Calculated properties

Formula & Space group & Case & Method & Remark & Result & experiment \\
\hline
LiSbO3 & R3c & - & HSE06 & - & calculated min. direct gap 3.89 eV & - \\
GeZnSSe & P-6m2 & - & HSEsol & doubtful: the step to a band edge, which was taken from another method's bands, may not hold here & calculated band gap Eg 0.64 eV & - \\
zinc silicon nitride & R3m, rhombohedral & +3% biaxial strain in the (11-20) plane & PBEsol on HSE06 bands with spin–orbit coupling & - & electron mobility averaged over all directions at room temperature 588.2 cm2/V·s; mean electron mobility in the plane of strain at room temperature 535.1 cm2/V·s; μe at room temperature (⊥ strained plane) 694.4 cm2/V·s; hole mobility at room temperature averaged over x, y and z 50.25 cm2/V·s; average hole mobility in the strained plane at room temperature 16.86 cm2/V·s; μp normal to the strained plane at room temperature 117.0 cm2/V·s & - \\
Al2PAs & P3m1 & +1.5% uniaxial strain along [11-20] & GFN1-xTB (tight binding) & - & volume per atom 21.6 Å³ per atom & - \\
CsICl & I4/mmm & - & r2SCAN+rVV10 & without LO-TO splitting & highest-frequency Γ mode without LO–TO splitting 193 cm⁻¹ & - \\
TaTiO₄ & Cmmm, orthorhombic & - & PBE & - & mean density of states in a window of roughly ±0.2 eV centred on EF 0.522 states/eV per atom; spin polarization near EF 58.85 %; largest single-site spin moment (m_max) 0.400 Bohr magnetons & - \\
δ′-niobium nitride & - & -1% biaxial strain in the (0001) plane & PBEsol & - & minimum optical phonon frequency ω_min at the Γ point (imaginary modes negative) 186.9 cm⁻¹; phonon-limited basal-plane resistivity at room temperature 15.79 μΩ-cm; phonon-induced electrical resistivity in the c direction at room temperature 12.94 μΩ-cm; electron-phonon coupling constant λ 0.176; electron mean free path (EMFP) at room temperature 16.32 nm & unstrained NbN (fcc, Fm-3m): resistivity 78 μΩ cm; unstrained NbN (phase not stated): electron–phonon coupling constant 0.95 (femtosecond pump-probe reflectivity) \\
GaB₂P₃ & P3m1, trigonal & - & PET-OMAD-S (machine-learned potential) & - & elastic stiffness constant C44 43.58 GPa; isotropic Poisson ratio (VRH) 0.283; estimated Vickers hardness (empirical correlation) 9.433 GPa; longitudinal acoustic velocity (polycrystalline average) 7.548 km s⁻¹; S-wave velocity of the polycrystalline material 4.153 km s⁻¹; Debye temperature ΘD from the average sound velocity 570.7 K & - \\
tetragonal rutile tin dioxide & - & +1.5% biaxial strain in the (001) plane & PBE & - & me* 0.16 m_e & unstrained SnO2 (P42/mnm): electron mass 0.3 m_e (density-of-states) \\
(100) Mg₂SnSiN₄ surface & I4̄, tetragonal & 4.7 Å film & PBEsol & - & calculated direct gap Eg,dir 1.020 eV & - \\
t-zirconia & - & +1% uniaxial strain along [110] & PBE & - & E(ε) − E(0) 1.373 meV atom⁻¹; uniaxial stress (+ tensile, − compressive) 3.816 GPa & - \\
Ti₂Ga & P6₃/mmc, hexagonal & -3% biaxial strain in the (0001) plane & PBEsol & - & mean density of states in a window of roughly ±0.2 eV centred on EF 1.002 states/eV per atom; direction-averaged Drude plasma frequency 3.570 eV; in-plane Drude plasma frequency 3.097 eV; unscreened plasma frequency along c 4.364 eV; direction-averaged resistivity scaling figure of merit (ρ0λ) 11.09 10⁻¹⁶ Ω m²; (ρλ)_ab 13.86 10⁻¹⁶ Ω m² & - \\
rock-salt SnTe & Fm-3m & at 6 GPa & PBE & - & longitudinal acoustic velocity (polycrystalline average) 3.998 km s⁻¹; S-wave velocity of the polycrystalline material 2.201 km s⁻¹; Debye temperature ΘD from the average sound velocity 237.2 K & SnTe (Fm-3m) at ambient pressure: longitudinal speed of sound 3.23 km/s (298 K), transverse speed of sound 1750 m/s (ultrasonic pulse echo), Debye temperature 139 K (high-temperature constant value) \\
TlGaO₂ & R32, rhombohedral & - & HSE06 & - & calculated min. direct gap 3.50 eV & - \\
Ba₄H₄ICl₃ & P4mm, tetragonal & - & r2SCAN+rVV10 & - & volume per atom 24.6 Å³ per atom & - \\
U(BO₃)₂ & P3̄m1, trigonal & - & r2SCAN+rVV10 & - & volume per atom 13.8 Å³ per atom & U(BO3)2 (C2): volume 12.88 Å³/atom (296 K, diffraction) \\
lithium chromate(V) & Pmn2₁, orthorhombic & - & r2SCAN & - & max. atomic moment 0.77 Bohr magnetons; magnetisation μ0M 0.14 T; lowest energy among non-FM spin configurations, referenced to FM 1 meV per magnetic atom & - \\
tantalum tetraboride & P6₃/mmc, hexagonal & - & r2SCAN & - & magnetic moment 0.00 Bohr magnetons per atom & - \\
PdBe₅ & F4̄3m, cubic & - & PBEsol & - & phonon-limited (1/ρ)(dρ/dT) at room temperature 0.48 % per K & - \\
CaMnO3 & R-3 & - & r2SCAN & - & crystallographic density Dx 4.14 g/cc; cohesive energy of the solid 5.34 eV per atom & - \\
KCuOF₂ & P4/mmm, tetragonal & - & r2SCAN & - & magnetic moment 0.27 Bohr magnetons per atom & - \\
K₂SrSn₄ & Cmcm, orthorhombic & - & r2SCAN & - & enthalpy of formation -0.31 eV per atom & - \\
thorium tungstate & I4̄, tetragonal & - & HSE06 & - & calculated band gap Eg 5.32 eV & - \\
hexagonal lithium peroxide & P6₃/mmc, hexagonal & - & a calculation of effective masses (r2SCAN on HSE06's structure, without spin-orbit coupling) & - & r2SCAN-calculated average mh* 3.88 m_e; electron DOS mass 1.32 m_e; effective electron mass mn* in the direction of lowest mass 0.41 m_e; heaviest principal electron mass 2.49 m_e; vertical energy gap from the conduction band edge to the next band up 2.55 eV; hole DOS mass 10.17 m_e & - \\